DFT results

DD-RSH-CAM gives an Al dopant on a Mg site in magnesium zinc phosphide (Mg2ZnP2) [P3m1, no. 156] (crystallographic site 1a located at 0, 0, 0) a (+/0) defect level above the top of the valence band of 1.76 eV and a (+/0) defect level below the bottom of the conduction band of 0.00 eV.
r²SCAN gives platinum gallium sulfide (PtGaS) [P2_1, no. 4] a C44 of 55.8 GPa, a C55 of 64.7 GPa, a C66 of 63.3 GPa, a C15 of 11.8 GPa, a C25 of -17.3 GPa and a C35 of -12.9 GPa.
r²SCAN + spin-orbit coupling gives SrMgSi [Pnma] (remark: The undoped crystal's own electrons and holes change the coefficient by 10 μV/K or more up to 10¹⁸ per cm³ at 300 K, up to 10¹⁹ at 600 K and up to 10²⁰ at 900 K, and the second set's often at heavier doping and lower temperature too. Those values, of which some even have their sign reversed, hang on the gap, and on giving electrons and holes the same relaxation time. r2SCAN usually makes a gap too narrow. HSE06 gives these bands a gap of 0.35 eV) a Seebeck coefficient S of the undoped material at 300 K of -99 μV K⁻¹, a Seebeck coefficient S of the undoped material at 600 K of -77 μV K⁻¹ and a Seebeck coefficient S of the undoped material at 900 K of -53 μV K⁻¹.
r²SCAN with HSE06 band edges gives a Cl dopant on an O site in bismuth tungsten oxide (Bi2W2O9) [Pbcn, no. 60] (8d (0.09, 0.47, 0.99), at the defect's most favourable chemical potentials) a defect formation enthalpy with the Fermi energy at midgap of 1.15 eV.
r²SCAN + spin-orbit coupling gives valence-band holes in barium phosphide (Ba3P14) [P2_1/c, no. 14] a thermoelectric power at 600 K and a carrier density of 1e+18 cm⁻³ of 714 μV K⁻¹, a thermoelectric power at 600 K and a carrier density of 1e+19 cm⁻³ of 515 μV K⁻¹, a thermoelectric power at 600 K and a carrier density of 1e+20 cm⁻³ of 319 μV K⁻¹ and a thermoelectric power at 600 K and a carrier density of 1e+21 cm⁻³ of 132 μV K⁻¹.
HSE predicts that the ZnSiAsP(011) surface [I2_12_12_1, no. 24] (top layer a half-occupied layer of As, then Zn, from the bulk band edges) has a surface electron affinity (EA) of 3.29 eV.
r²SCAN with hybrid band edges predicts that the GaN/a-Zn0.9Hf0.1O1.1 interface (remark: a learned potential made the glass) has a VBO (GaN relative to Zn0.9Hf0.1O1.1) of 0.689 eV.
r²SCAN predicts that Th3P4-type Ce3S4 has a largest atom-resolved magnetic moment of 1.16 Bohr magnetons, a Js of 0.28 T, a spin polarization ratio at the Fermi energy (absolute value) of 95 % and a ferromagnetic stabilization energy relative to the lowest competing magnetic order of 24 meV per magnetic atom.
GGA-PBEsol predicts that cesium lutetium scandium telluride (Cs2LuScTe4) [R-3m, no. 166] (2/2 superlattice) has an enthalpy of formation of -1.28 eV atom⁻¹.
r²SCAN predicts that titanium zinc carbide (Ti3ZnC) [Cmcm, no. 63] has a 3d-projected electron count per Ti site in the occupied bands of 2.9, a Ti 3d-band center vs. EF (occupied states) of -1.70 eV, a 3d-projected electron count per Zn site in the occupied bands of 9.9, a Zn 3d-band center vs. EF (occupied states) of -7.08 eV, a 2p-projected electron count per C site in the occupied bands of 3.4 and a C 2p-band center vs. EF (occupied states) of -3.43 eV.
r²SCAN predicts that TeO2 [C2] (remark: doubtful: it relaxed to a cell whose proportions differ from the given one's by over 8%) has a volume per atom of 15.7 Å³ per atom. In the lab, TeO2 (P41212) shows a volume of 14.66 Å³/atom (diffraction).
r²SCAN predicts that Sr4InP [C2/c] has a P(EF) of -81 %.
r²SCAN with HSE06's shift gives amorphous Ge50Ta50 oxide (remark: a learned potential made the glass) a calculated Tauc optical gap of 4.991 eV and a refractive index at 633 nm of 1.897.
r²SCAN gives niobium silicide (Nb5Si) [Cmmm, no. 65] a 4d-projected electron count per Nb site in the occupied bands of 4.2, a Nb 4d-band center vs. EF (occupied states) of -1.89 eV, a 3p-projected electron count per Si site in the occupied bands of 2.9 and a Si 3p-band center vs. EF (occupied states) of -3.37 eV.
r²SCAN gives Pt2TiGa [I4/mmm] a Fermi-level DOS including spin-orbit effects of 0.40 per eV per atom.
rev-vdW-DF2 gives Y2ScRh3Ni3In3 [Imm2] a near-Fermi-level density of states (DOS, window half-width ≈ 0.4 eV) of 0.662 states/eV per atom.
r²SCAN with HSE06 band edges gives a N dopant on an O site in low-temperature monoclinic barium bismuth oxide [P2_1/c, no. 14] (Wyckoff position 4e (0.19, 0.25, 0.46), at the chemical potential limit most favorable to the defect) (remark: further charges may be stable) a defect formation enthalpy with the Fermi energy at midgap of 4.29 eV.
DD-RSH-CAM with spin-orbit coupling predicts that Li2CdO2 [P-3m1] has a calculated VBM–CBM gap of 5.01 eV.
r²SCAN gives Ga3InZrHf9C6Sb [P3m1, no. 156] an enthalpy of formation of -0.86 eV atom⁻¹.
r²SCAN predicts that Cs2RuNO5C2Cl3 [P-1, no. 2] has an enthalpy of formation of -1.34 eV atom⁻¹.
r²SCAN gives magnesium yttrium rhodium silicide (Mg3Y3RhSi2) [P-62m, no. 189] an e-ph resistivity at 300 K (I ∥ ab) of 37.99 micro-ohm cm, a ρc (phonon-limited, 300 K) of 46.61 micro-ohm cm, an electron-phonon coupling constant λ of 0.287 and an electronic MFP λe (T = 300 K) of 6.911 nm.
r²SCAN+rVV10 with HSE06 band edges gives Fm-3m LaSe(100) on F-43m BeS(100) (remark: this method failed a lab check: a barrier's change between two metals on one substrate) an n-SBH of 0.784 eV and a p-SBH of 3.29 eV.
r²SCAN gives Ti5Mo [P-1] a reflectance at 450 nm of 53 %, a reflectance at 550 nm of 55 %, a reflectance at 633 nm of 57 % and a reflectance at 650 nm of 58 %.
r²SCAN predicts that the Cu-Al compound Cu2Al5 [C2/c, no. 15] has an abs. cross section per particle volume (small sphere in water, 400–700 nm) of 6.0 μm²/μm³ and an abs. cross section per particle volume (small sphere in water, 700–1350 nm) of 2.2 μm²/μm³.
vdW-DF3-opt1 gives lead tungsten oxide (PbWO3) [Pm-3m, no. 221] a lowest ω_opt(Γ) (< 0 if imaginary) of 69.60 cm-1.
r²SCAN predicts that the Sc-W-Mo compound ScW6Mo5 [Immm, no. 71] has a Sc 3d contribution to N(EF) in states per eV per Sc atom of 0.47, a W 5d contribution to N(EF) in states per eV per W atom of 0.48 and a Mo 4d contribution to N(EF) in states per eV per Mo atom of 0.33.
r²SCAN gives the Ca-Pt-Ga-Sn compound CaPt2GaSn [P4/nmm, no. 129] an ε2^inter(3 eV) of 6.4 and an ε2^inter(5 eV) of 6.2.
r²SCAN gives the Fe-Au compound FeAu3 [P4/mmm, no. 123] an average net Bader charge per Fe atom of 0.78 e and an average net Bader charge per Au atom of -0.26 e.
r²SCAN predicts that BaAg2In [P63/mmc] has a C11 of 85.4 GPa, a C12 of 35.2 GPa, a C13 of 22.1 GPa, a C33 of 48.7 GPa and a C44 of 11.9 GPa.
r²SCAN predicts that YFe2Ni [R-3m] has an average net Bader charge per Y atom of 1.52 e, an average net Bader charge per Fe atom of -0.35 e and an average net Bader charge per Ni atom of -0.81 e.
r²SCAN gives Li6NBr3 [P2_1/c, no. 14] a ΔE_hull of 17 meV/atom, an atomization energy per atom of 3.05 eV atom⁻¹ and a volumetric mass density of 2.77 g/cm^3.
r²SCAN predicts that LaCoRuB2 [I-4m2] has an enthalpy of formation of -0.48 eV atom⁻¹.